Simulation summary

WCo3Al2 in P4/mmm, -0.75% biaxial strain in the (001) plane by DFT-HSE06 → lowest zone-center optical phonon frequency (negative if imaginary) 123.5 cm^-1
LaGa₄ in No. 139 by DFT-PBEsol → lowest zone-center optical phonon frequency (negative if imaginary) 59.45 cm^-1, phonon contribution to the basal-plane electrical resistivity at 300 K 18.52 μΩ-cm, c-axis electron-phonon resistivity at 300 K 52.08 μΩ-cm, electron-phonon coupling strength λ 0.483, conduction-electron mean free path at 300 K 7.199 nm
CaMg₂Sb₂ in No. 164, +1% biaxial strain in the (0001) plane by DFT-PBEsol → lowest zone-center optical phonon frequency (negative if imaginary) 76.15 cm^-1, average lattice thermal conductivity at 300 K 4.677 W/m-K, κ_lat ⊥ c at 300 K 4.739 W/m-K, c-axis phonon thermal conductivity κ_ph at T = 300 K 4.554 W/m-K, average κ_L at 300 K (isotopically pure) 4.728 W/m-K [experiment: unstrained CaMg2Sb2 (P-3m1): thermal conductivity 4.55 W/(m K) (polycrystal, 295 K, laser flash)]
Zn₂N in No. 58, on the lattice of Co2N by PET-OMat-S (machine-learned potential) → lowest zone-center optical phonon frequency (negative if imaginary) -134.5 cm^-1
Hf₂RhAg₃ in No. 99 by DFT-r2SCAN → lowest zone-center optical phonon frequency (negative if imaginary) 75.70 cm^-1
Zr₂S in No. 194, -0.75% uniaxial strain along [0001] by DFT-PBEsol → lowest zone-center optical phonon frequency (negative if imaginary) 78.77 cm^-1
RhPtCuAl in No. 47 by DFT-r2SCAN → lowest zone-center optical phonon frequency (negative if imaginary) 83.01 cm^-1
KSr₂O₆I in No. 148 by DFT (LDA) → lowest zone-center optical phonon frequency (negative if imaginary) 100.5 cm^-1
SrTlO6I in P312 by SevenNet-0+D3(BJ) (machine-learned potential) → lowest zone-center optical phonon frequency (negative if imaginary) 58.60 cm^-1
NaIrS₂ in No. 164 by GAM → lowest zone-center optical phonon frequency (negative if imaginary) 98.02 cm^-1, average electronic part of the relative permittivity 8.838, direction-averaged n(0) 2.973
BeZn₂SeTe₂ in No. 186 by DFT-PBEsol → lowest zone-center optical phonon frequency (negative if imaginary) 29.00 cm^-1
Y₄PdNi₂Zn in No. 166 by MACE-MPA-0 (machine-learned potential) → lowest zone-center optical phonon frequency (negative if imaginary) 55.03 cm^-1
ordered GaP₀.₄As₀.₆ in No. 119 by GFN1-xTB (tight binding) → lowest zone-center optical phonon frequency (negative if imaginary) 53.41 cm^-1
Mg₃AlGaS₆ in No. 160 by DFT-PBEsol → lowest zone-center optical phonon frequency (negative if imaginary) 36.05 cm^-1
BiAuOSe in No. 67, on the lattice of YAuOSe by DFT-r2SCAN → lowest zone-center optical phonon frequency (negative if imaginary) 20.02 cm^-1
CaLaAg4 in Imm2 by DFT-PBEsol → lowest zone-center optical phonon frequency (negative if imaginary) 59.74 cm^-1
SrAu₅ in No. 191, on the lattice of SrPt5 by DFT-r2SCAN → lowest zone-center optical phonon frequency (negative if imaginary) 26.43 cm^-1
MgSnO₃ in No. 11, +3% biaxial strain in the (001) plane by MACE-MPA-0+D3(BJ) (machine-learned potential) → lowest zone-center optical phonon frequency (negative if imaginary) 96.36 cm^-1
CdNi₂Si₂ in No. 139 by DFT-PBEsol → lowest zone-center optical phonon frequency (negative if imaginary) 85.00 cm^-1
NiTi in P21/m by DFT-PBEsol (remark: doubtful: it relaxed to a cell whose proportions differ from the given one's by over 8%) → lowest zone-center optical phonon frequency (negative if imaginary) 155.4 cm^-1
wurtzite CdTe in No. 186, -1% uniaxial strain along [0001] by optB88-vdW → lowest zone-center optical phonon frequency (negative if imaginary) 27.42 cm^-1
CaCd₂P₂ in No. 164 by DFT-PBEsol → lowest zone-center optical phonon frequency (negative if imaginary) 76.38 cm^-1
NaAg₄Br₅ in No. 139 by GFN1-xTB (tight binding) → lowest zone-center optical phonon frequency (negative if imaginary) 16.57 cm^-1
ZrSnO₄ in No. 141 by PET-MAD-S 1.6 (machine-learned potential) → lowest zone-center optical phonon frequency (negative if imaginary) 77.35 cm^-1
CuYTe2 in R3m by HSE06+D3(BJ) → lowest zone-center optical phonon frequency (negative if imaginary) 12.05 cm^-1
ordered NbAs₀.₅P₀.₅ in No. 7, +3.6% shear strain between [100] and [010] by DFT-r2SCAN → lowest zone-center optical phonon frequency (negative if imaginary) 141.3 cm^-1
TaNbTi in No. 74 by MACE-MPA-0 (machine-learned potential) → lowest zone-center optical phonon frequency (negative if imaginary) 41.35 cm^-1